Simulation summary

crystal; space group; case; observed; functional; calculated energy band gap [eV]
HfNb2Te4Se2; P3m1; -; -; DFT-HSE06; 0.00
Sc6Mg5Zn; Cmmm; -; -; DFT-r2SCAN; 0.00
Ti7MoN8; Fm-3m; -; -; DFT-r2SCAN; 0.00
InGa2B2Bi5; R3m; with the lattice vectors of InGa2B2Sb5; -; HSE12s; 0.00
Sc2WN4; Fddd; -; -; r2SCAN+D3(BJ); 1.03
Cu2CdO4; Fddd; -; -; DFT-HSE06; 2.19
RbCdF3; R-3c; -; -; DFT-HSE06; 5.28
IrSb2; P21/c; -; band gap = 0.98 eV (polycrystal, from high-temperature transport measurements); DFT-r2SCAN; 0.56